DFT results

Formula & Space group & System & Functional & Average volume per atom [Å3/atom] & lab value \\
\hline
3R-WS2 & R3m & +1% uniaxial strain along [1-100] & HSE06+D3 & 18.1 & unstrained WS2 (R3m): volume 17.74 Å³/atom (diffraction) \\
scheelite ZrGeO$_{4}$ & - & - & r2SCAN+rVV10 & 10.4 & volume 10.41 Å³/atom (diffraction) \\
cubic Cu$_{6}$ZnAl & Fm-3m & - & r2SCAN & 12.0 & - \\
Ra2SrTi3O9 & Cmm2 & - & r2SCAN & 13.2 & - \\
orthorhombic In$_{7}$N$_{3}$As$_{3}$Sb & Imm2 & -0.8% uniaxial strain parallel to [001] & PET-OMAD-S (machine-learned potential) & 22.7 & - \\
orthorhombic TiTa$_{2}$Ru & Immm & - & HSE06 & 16.3 & - \\
AgFeMo2O8 & C2/c & - & r2SCAN+U & 14.8 & - \\
orthorhombic Y$_{12}$Ni$_{5}$Ga & Immm & - & r2SCAN & 24.4 & - \\
TmPO4 & I41/amd & - & revTPSS & 11.6 & volume 11.62 Å³/atom (diffraction) \\
trigonal RaZnO$_{2}$ & P3$_{1}$21 & - & r2SCAN & 17.7 & - \\
orthorhombic KMnN$_{2}$ & Cmce & - & r2SCAN & 15.7 & - \\
tetragonal K$_{4}$CuV$_{5}$O$_{15}$Cl & P4 & - & r2SCAN+U & 16.5 & volume 16.40 Å³/atom (diffraction) \\